Compound, Space group, Functional, Mean atomic volume [Å^3/atom], observed
K3V5O14, P31m, DFT-r2SCAN, 15, "volume = 14.72 Å³/atom (100 K, diffraction)"
HgMg4S2Te3, No. 160, DFT-r2SCAN, 29, -